r2SCAN gives NiCu₄Ga (C2/m) a R(450 nm) of 59 %, a R(550 nm) of 65 %, a R(633 nm) of 67 % and a R(650 nm) of 68 %. r2SCAN+U predicts that Zn₃MnO₄ (Pmn2₁) has a local magnetic moment on Mn of 4.06 μB. r2SCAN+rVV10 gives epsilon-GaTe (P-6m2) an electron effective mass mn* (density of states) of 1.4 m0, an electron effective density of states (Nc) at room temperature of 4.2e+19 per cm³, a splitting between the lowest and second-lowest conduction bands of 0.05 eV, a mh* of 0.28 m0, a hole density-of-states effective mass of 0.44 m0 and a NV (300 K) of 7.3e+18 per cm³. Experimentally, GaTe (C2/m) has a hole mass of 0.6 m_e (single crystal, density-of-states mass from a fit to Hall data). r2SCAN predicts that Be₃AlH₉ (Cc) has a CBM effective mass of 0.56 m0. r2SCAN with hybrid band edges predicts that the Ga₀.₆Y₀.₄O₁.₅/SiGe interface (remark: a learned potential made the glass; this method failed its lab check) has a conduction-band edge of Ga₀.₆Y₀.₄O₁.₅ above that of SiGe of 0.778 eV and a valence-band edge of SiGe above that of Ga₀.₆Y₀.₄O₁.₅ of 3.65 eV. r2SCAN+rVV10 gives C20H12FeN8Pd (P-1) a Fe 3d electron count per atom (filled states) of 6.5, an occupied Fe 3d band center relative to the valence band maximum of -1.06 eV, a Pd 4d electron count per atom (filled states) of 8.8, an occupied Pd 4d band center relative to the valence band maximum of -3.76 eV, a C 2p electron count per atom (filled states) of 2.6 and an occupied C 2p band center relative to the valence band maximum of -5.57 eV. r2SCAN+U gives mariinskite (BeCr₂O₄) (at T = 300 K) a cutoff frequency for 50% of the phonon heat transport of 108 cm^-1 and a cutoff frequency for 90% of the phonon heat transport of 226 cm^-1. r2SCAN with HSE06 band edges predicts that Sn on Bi's site in Bi6SeO12 (R-3) has an unpaired electron count at charge +1 of 0.00, an unpaired electron count at charge 0 of 1 and an unpaired electron count at charge -1 of 0.00. PET-OMat-S (machine-learned potential) predicts that CdCrRh2 (P4/mmm) has a G_VRH of 44.96 GPa, a Young's modulus E in the Hill approximation of 118.8 GPa, an elastic constant C11 of 196.6 GPa, an elastic constant C12 of 25.06 GPa, an elastic constant C13 of 140.9 GPa and an elastic constant C33 of 208.2 GPa. r2SCAN+rVV10 predicts that K₂MgCl₄ (I4/mmm) has a Pugh's ductility index (B/G) of 2.12, a P-wave velocity VP of 4.52 km s⁻¹, a shear-wave speed cs of 2.43 km s⁻¹, a Debye-averaged speed of sound of 2.71 km s⁻¹, a Debye characteristic temperature of 271 K and a minimum lattice thermal conductivity of 0.59 W/m-K. r2SCAN predicts that MgZr₃ (I4/mmm) has a volume-normalized absorption cross section of a small nanosphere in water (400–700 nm) of 14 μm²/μm³ and a volume-normalized absorption cross section of a small nanosphere in water (700–1350 nm) of 4.0 μm²/μm³. r2SCAN gives Ca3Mg4Zn4 (Immm) a CIELAB lightness L* of 89, a CIE a* of -3, a CIELAB b* of 0.00 and a colour coordinate C* (CIELAB) of 3.